DFT results

r²SCAN-L predicts that Cr8InGa (P4/n) (2 + 2 superlattice) has a calculated bandgap of 0.00 eV.
HSE predicts that the (101) surface plane of Zr$_5$Ru$_4$Ni (P4/mmm) (t$_{film}$ = 9.5 Å) has a calculated bandgap of 0.00 eV.
HSE12s gives Y$_2$CrN (R$\bar{3}$m) (-1.5% isotropic strain within the (0001) plane) a calculated bandgap of 0.00 eV.
HSE predicts that K$_2$MnCl$_5$Br (I4mm) has a calculated bandgap of 1.58 eV.
r²SCAN+rVV10 predicts that AuBi (P6$_3$/mmc) has a calculated bandgap of 0.00 eV.
HSE gives Mg$_2$ZrS$_4$ (Cmcm) a calculated bandgap of 1.08 eV.
r²SCAN gives NaBa$_3$Y$_3$Si$_6$O$_{20}$ (Ama2) a calculated bandgap of 5.40 eV.
PBE0-1/3 predicts that AgCuIn2Se4 (I-4) (at 4 GPa) has a calculated bandgap of 2.25 eV. As measured, AgCuIn2Se4 (alloy, I-42d) has a band gap of 1.14 eV (film, optical absorption).
HSE12 gives ordered Sc$_{0.5}$Ga$_{0.25}$Al$_{0.25}$N (P4/mmm) a calculated bandgap of 1.97 eV.
HSE predicts that Mn$_3$FeN$_3$ (P6$_3$/mmc) has a calculated bandgap of 0.00 eV.
HSE predicts that C20H26N4O6S2 (P-1) has a calculated bandgap of 3.02 eV.
HSE gives SrRh$_2$P$_2$ (P3$_2$21) a calculated bandgap of 0.43 eV.
r²SCAN gives Mn$_2$ThU$_7$N$_{16}$ (P4/mmm) a calculated bandgap of 0.00 eV.
HSE predicts that Cd$_4$SnTe$_5$ (R3m) has a calculated bandgap of 1.30 eV.
HSE predicts that Cs2OsF6 (P-3m1) has a calculated bandgap of 2.33 eV.
HSE gives ThICl$_3$ (C2/m) a calculated bandgap of 4.17 eV.
r²SCAN predicts that Pa(BH4)3 (Fm-3c) has a calculated bandgap of 0.32 eV.
M05 predicts that Al$_3$BP$_4$ (Pmm2) has a calculated bandgap of 2.61 eV.
HISS predicts that a free-standing 2D crystal of MnS$_2$O$_6$F$_2$ (P$\bar{3}$) (2 layers thick) has a calculated bandgap of 7.34 eV.
HSE gives Ba$_2$Te$_3$ (P$\bar{1}$) a calculated bandgap of 1.45 eV.
r²SCAN predicts that Ca$_2$RhPt$_3$Ga$_4$ (P$\bar{4}$m2) has a calculated bandgap of 0.00 eV.
HSE gives Ag$_2$CuF$_6$ (P2$_1$/c) a calculated bandgap of 1.81 eV.
r²SCAN predicts that Mg2Pb2SnS5 (R3m) (+2.4% uniaxial strain along [0001], other dimensions held) has a calculated bandgap of 0.50 eV.
HSE predicts that NbV$_2$MoTe$_8$ (Pmm2) has a calculated bandgap of 0.00 eV.
HSE predicts that SrAgScTe3 (Cmcm) has a calculated bandgap of 1.08 eV.
HSE predicts that monoclinic LaCrO4 (P21/c, #14) has a calculated bandgap of 2.30 eV.
HSEsol gives Na$_4$Li$_8$Sn$_3$Te$_{12}$ (C2) a calculated bandgap of 1.20 eV.
r²SCAN0 gives calomel (HgCl) a calculated bandgap of 4.70 eV. In the lab, it shows a band gap of 3.5 eV.
HSE predicts that MnN$_2$O$_2$ (P2$_1$/m) has a calculated bandgap of 3.90 eV.
rev-vdW-DF2 gives CdPbMg$_2$O$_4$ (Pmm2) a calculated bandgap of 1.27 eV.
HSE gives Cu$_2$S (Pn$\bar{3}$m) a calculated bandgap of 2.80 eV. Experiment gives Cu2S (phase not stated) a band gap of 1.2 eV.
HSE predicts that FrRb$_2$VTe$_4$ (I$\bar{4}$2m) has a calculated bandgap of 1.57 eV.